Simulation summary

Y3Sb2S(11-20) in P-3m1, 12.5 Å thick by GGA-PBEsol → near-Fermi-level density of states (DOS, window half-width ≈ 0.2 eV) 0.344 states/eV per atom
Sr3Al2O6 in I4/mmm by r²SCAN → CBM effective mass 0.68 mₑ
ZrN in P63/mmc by r²SCAN → density 7.23 g/cm³, atomisation energy per atom 7.18 eV atom⁻¹, N(E_F) 0.10 per eV per atom [experiment: ZrN (NaCl type, Fm-3m): cohesive energy 7.25 eV per atom; ZrN (fcc, Fm-3m): density 7.35 g/cm³]
Fr2AcAgCl6 in Fm-3m by HSE → calculated minimum direct band gap 5.28 eV, calculated fundamental gap including spin–orbit effects 4.57 eV, calculated smallest direct gap including spin–orbit coupling (SOC) 5.24 eV
HfV2Mn3 in P4/mmm by r²SCAN → Hf local moment -0.56 μB, V local moment -2.08 μB
Ho2Se3 in Fddd, 300 K by r2SCAN+rVV10 → lattice thermal conductivity 2.8 W/m-K, lattice thermal conductivity without isotope scattering 2.9 W/m-K, κ_ph with boundary scattering for 100 nm grains 1.6 W/m-K, lattice thermal diffusivity 2.0 mm²/s, isochoric heat capacity Cv 1.44 MJ/(m³ K), heat-capacity-weighted anharmonic phonon linewidth as a percentage of frequency 1.1
Zn3MnS4 in Pmn21 by r²SCAN → energy above the hull (EAH) 78 meV per atom, atomisation energy per atom 3.37 eV atom⁻¹, density 3.77 g/cm³
Ga5P3Sb2 in R3m by GGA-PBEsol → cell parameter a 4.035 Å, c lattice constant 49.62 Å, density 4.877 g/cm³, ⟨d_NN⟩ 2.409 Å, shortest bond length from Ga to its first coordination sphere 2.343 Å, distance from Ga to its farthest first-shell neighbor 2.641 Å
CaLaZn2Ga2 in P-3m1 by r²SCAN (remark: metallic, and in good metals electrons carry most of the heat) → Pugh's ductility index (B/G) 1.25, longitudinal acoustic velocity 4.54 km/s, transverse speed of sound 2.83 km/s, mean sound speed 3.11 km/s, Debye characteristic temperature 330 K, κ_min 0.72 W/m-K
C28H24CoN6O8 in P-1 by r2SCAN+rVV10 → energy above the hull (EAH) 199 meV per atom, atomisation energy per atom 5.17 eV atom⁻¹, density 1.56 g/cm³
SrAg2GeF8 in P2/m by r²SCAN → principal component of the electric field gradient at the germanium site 3.65 ×10²¹ V/m², EFG asymmetry parameter η at the Ge site 0.87, magnitude of the Ge quadrupole coupling constant 17.3 MHz, max. NQR freq. (Ge) 2.70 MHz
LiCu2Sn in P63/mmc by r²SCAN → elastic stiffness C11 134 GPa, elastic stiffness C12 48.4 GPa, elastic stiffness C13 42.6 GPa, elastic stiffness C33 268 GPa, elastic stiffness C44 43.9 GPa
BaAc2Tl3 in P4/mmm by r²SCAN → N(E_F) 0.74 per eV per atom
rock-salt HfC in Fm-3m, +1.5% [110] uniaxial strain by r²SCAN → lowest optical phonon frequency at Γ (imaginary shown as negative) 397.9 cm^-1, EPC constant λ 0.201, electron MFP at 300 K 22.31 nm
Ru(10-10) contact to 1L-PdSe2 by r2SCAN+rVV10 with HSE06 band edges (remark: the sheet didn't stay whole; this method failed a lab check: a barrier's change between two contacts, against spectra) → n-SBH 1.223 eV, p-SBH 1.022 eV
gray tin (Sn), (110) biaxial strain, ε = -1% by LDA (remark: without LO-TO splitting) → ω_max(Γ) 198 cm^-1 [experiment: Sn (diamond cubic (alpha-Sn), Fd-3m): highest zone-centre phonon 198 cm⁻¹ (film, 300 K, Raman spectroscopy)]